Simulation summary

PBEsol run on orthorhombic HfScGa4 [No. 47], superlattice with 1/1 periodicity finished: formation energy from the elements = -0.50 eV atom⁻¹
r2SCAN run on rhombohedral Nb2Fe3Ir [No. 166] finished: largest sphere-integrated spin magnetic moment = 2.73 μB
r2SCAN+rVV10 run on orthorhombic LiBaSbSe3 [No. 55], recoil-free γ-ray resonance absorption by antimony-121 finished: ⟨δ⟩ relative to InSb = -3.36 mm/s
r2SCAN run on CaCd2 [Imma] (remark: without LO-TO splitting) finished: highest-frequency Γ mode without LO–TO splitting = 174 1/cm
r2SCAN run on V5AlC2 [Immm] finished: vanadium 3d occupation number per atom = 3.9, centroid of the occupied V 3d PDOS (E_F = 0) = -2.21 eV, aluminum 3p occupation number per atom = 2.5, centroid of the occupied Al 3p PDOS (E_F = 0) = -2.91 eV, carbon 2p occupation number per atom = 3.4, centroid of the occupied C 2p PDOS (E_F = 0) = -4.37 eV
DD-RSH-CAM run on monoclinic Sb2S3 [No. 12], Mg atom occupying a Sb lattice site (Mg_Sb), crystallographic site 4i, (x, y, z) = (0.13, 0, 0.49) finished: (-1/+1) charge transition level above the VBM = 0.31 eV, (-1/+1) charge transition level below the CBM = 1.44 eV
HSE06 run on rhombohedral ordered InP0.6Sb0.4 [No. 160] (remark: doubtful: it includes the strain energy of another functional's geometry) finished: formation energy from the elements = -0.22 eV atom⁻¹
r2SCAN run on tetragonal CeFe4Al8 [No. 139] finished: Ce 5d PDOS at E_F (states/eV/Ce atom) = 0.28, Ce 4f PDOS at E_F (states/eV/Ce atom) = 1.30, Fe 3d PDOS at E_F (states/eV/Fe atom) = 0.70, Al 3p PDOS at E_F (states/eV/Al atom) = 0.23
r2SCAN run on monoclinic Y3Pt4Ge6 [No. 11] finished: Drude plasma frequency = 3.76 eV, root-mean-square Fermi velocity = 5.41 ×10⁵ m/s, λ × ρ_0 = 20.2 ×10⁻¹⁶ Ω m², ħω_p,min = 2.45 eV, largest principal value of ω_p = 5.04 eV, resistivity–mean free path product along the best axis = 11.9 ×10⁻¹⁶ Ω m²
MACE-MPA-0 (machine-learned potential) run on tetragonal Rb2MgSiSe4 [No. 121], same cell size and shape as Rb2MgSiS4 finished: min. optical phonon freq. at Γ (imag. as negative) = 52.68 1/cm
r2SCAN+rVV10 run on 4Ha-TaSe2 finished: tantalum 5d occupation number per atom = 3.9, selenium 4p occupation number per atom = 4.3, centroid of the occupied Se 4p PDOS (E_F = 0) = -3.19 eV
r2SCAN run on LiTaO3 [P213] finished: ΔE_hull = 48 meV atom⁻¹, cohesive energy E_c = 6.51 eV atom⁻¹, density ρ = 7.34 g/cc, formation energy per atom including spin-orbit coupling = -2.895 eV atom⁻¹ [observed: LiTaO3 (rhombohedral, R3c): formation enthalpy = -1416 kJ/mol (powder, 298 K, oxide melt solution calorimetry with thermochemical cycle); LiTaO3 (trigonal, R3c): density = 7.45 g/cm³ (single crystal, 298 K)]
r2SCAN+U shifted to the HSE06 gap run on monoclinic AcNbVO6 [No. 5] finished: RI (long-wavelength limit) = 2.08, electronic contribution to the dielectric constant = 4.32, 589 nm refractive index = 2.14, long-wavelength Δn = 0.168, birefringence at 589 nm = 0.192, Abbe number V_d = 24
DD-r2SCANH run on cubic NaTaF6 [No. 225], (111) in-plane biaxial strain of +1% finished: theoretical energy gap = 13.08 eV
HSE06 run on coesite (SiO2), C atom occupying an O lattice site (C_O), 8f lattice site located at 0.23, 0.35, 0.67 (remark: further charges may be stable) finished: (+1/+2) charge transition level above the VBM = 0.66 eV, (+1/+2) charge transition level below the CBM = 7.04 eV, (0/+1) charge transition level above the VBM = 2.41 eV, (0/+1) charge transition level below the CBM = 5.29 eV, (-2/0) charge transition level above the VBM = 5.01 eV, (-2/0) charge transition level below the CBM = 2.69 eV
r2SCAN run on orthorhombic Sc6In5Al [No. 65] finished: ρλ along the worst axis = 18.6 ×10⁻¹⁶ Ω m²
r2SCAN run on hexagonal BaAu4Sn6 [No. 187] finished: theoretical electronic band gap E_g with SOC included = 0.00 eV
r2SCAN+rVV10 run on triclinic Pb4La2O7 [No. 2] finished: stiffness coefficient c44 = 11.5 GPa, stiffness coefficient c55 = 7.6 GPa, stiffness coefficient c66 = 28.8 GPa, stiffness coefficient c14 = -3.1 GPa, stiffness coefficient c15 = -1.1 GPa, stiffness coefficient c16 = -11.1 GPa
r2SCAN run on cubic Ti4N3 [No. 221] finished: theoretical energy gap = 0.00 eV
r2SCAN run on trigonal V6WAl2 [No. 162] finished: ρλ along the worst axis = 18.0 ×10⁻¹⁶ Ω m²
HSE06 run on xenotime TmPO4, holes finished: S (300 K, doping 1e+18 cm⁻³) = 665 uV/K, S (300 K, doping 1e+19 cm⁻³) = 468 uV/K, S (300 K, doping 1e+20 cm⁻³) = 274 uV/K, S (300 K, doping 1e+21 cm⁻³) = 128 uV/K
HSE06 run on monoclinic YPd2F8 [No. 12] finished: max. abs. magnetic moment per Pd atom (within atomic spheres) = 0.31 μB
PBEsol+DMFT run on BaVMnP2 [I-4m2], -1.5% biaxial strain in the (001) plane finished: largest local d moment surviving at long times in the paramagnet = 1.595 μB, highest instantaneous on-site magnetic moment of the d electrons = 2.446 μB, m*/m_band = 3.023
r2SCAN+rVV10 run on monoclinic Sr(NH3)2I2 [No. 12] finished: theoretical minimum direct energy gap = 4.31 eV, theoretical electronic band gap E_g with SOC included = 4.10 eV